HSE06 hybrid DFT run on C10H8Cl2MnN2 (Pban) finished: calculated least direct gap = 2.91 eV
HSE06 hybrid DFT run on YSc(AsO4)2 (I-4m2) finished: calculated least direct gap = 5.94 eV, calculated band gap with spin-orbit coupling = 5.94 eV
r2SCANh run on vacancy-ordered double perovskite cesium hexabromostannate finished: calculated least direct gap = 2.53 eV
r2SCAN0 run on BaTe2O6 (Cmcm) finished: calculated least direct gap = 5.37 eV, density = 6.25 g/cm³, energy above competing phases = -22 meV/atom
HSE06 hybrid DFT run on Ba2Sr3As4 (P21/c) finished: calculated least direct gap = 1.43 eV, calculated band gap with spin-orbit coupling = 1.27 eV
HSE06 hybrid DFT run on Rb3PbCl5 (Pnma) finished: calculated least direct gap = 5.45 eV, calculated band gap with spin-orbit coupling = 4.68 eV, calculated least direct gap with spin-orbit coupling = 4.68 eV
HSE06 hybrid DFT run on C12H26N8O10Pt (P-1) finished: calculated least direct gap = 4.31 eV, calculated band gap with spin-orbit coupling = 4.19 eV, calculated least direct gap with spin-orbit coupling = 4.25 eV
HSE06 hybrid DFT run on BaV2O2F8 (P-1) finished: calculated least direct gap = 5.23 eV, calculated band gap with spin-orbit coupling = 5.21 eV
HSE06 hybrid DFT run on NiGa2VO6 (C2/c) finished: calculated least direct gap = 3.20 eV
HSE06 hybrid DFT run on HfP2O7 (P-1) finished: calculated least direct gap = 7.39 eV, calculated band gap with spin-orbit coupling = 7.28 eV
PBE0 run on zinc-blende indium antimonide (F-43m) finished: calculated least direct gap = 0.85 eV [experimental value: band gap 0.17 eV (ZnS type, 298 K)]
HSE06 hybrid DFT run on aluminum tetraoxycarbide (Cmc21) finished: calculated least direct gap = 5.34 eV
HSE06 hybrid DFT run on K(O2)4 (P1) finished: calculated least direct gap = 0.84 eV
HSE06 hybrid DFT run on RbKCuF4 (Cmcm) finished: calculated least direct gap = 2.88 eV
HSE06 hybrid DFT run on LaBiOS2 (P4/nmm) finished: calculated least direct gap = 1.24 eV, calculated band gap with spin-orbit coupling = 0.68 eV, calculated least direct gap with spin-orbit coupling = 0.68 eV [experimental value: optical gap 1.0 eV (from a Tauc plot that assumes a direct transition, at an unstated temperature, by diffuse reflectance, on a powder), band gap 1.1 eV (layered BiS2-type, ceramic, 300 K, ultraviolet photoemission)]
HSE06 hybrid DFT run on HfTi2O6 (I41/amd) finished: calculated least direct gap = 3.83 eV
HSE06 hybrid DFT run on KGa3 (I-4m2) finished: calculated least direct gap = 0.67 eV, calculated band gap with spin-orbit coupling = 0.55 eV
r2SCAN+rVV10 run on LiPaI4 (C2/m) finished: calculated least direct gap = 0.54 eV, calculated band gap with spin-orbit coupling = 0.37 eV
HSE06 hybrid DFT run on SrYScTe4 (P2/m) finished: calculated least direct gap = 1.08 eV
r2SCAN meta-GGA run on CaY4S7 (Cm) finished: calculated least direct gap = 1.84 eV
r2SCAN meta-GGA run on NaCd2GaF8 (Cmmm) finished: calculated least direct gap = 4.56 eV
HSE06 hybrid DFT run on Zr4O6(OH)4·H2O (Cc) finished: calculated least direct gap = 5.35 eV
HSE06 hybrid DFT run on Li2CoW2O8 (P-1) finished: calculated least direct gap = 4.04 eV, calculated band gap with spin-orbit coupling = 3.99 eV [experimental value: optical gap 2.96 eV (powder), optical gap 2.69 eV (powder, UV-visible spectroscopy)]
r2SCAN+rVV10 run on CsGaAl2Cl8 (R-3) finished: calculated least direct gap = 4.78 eV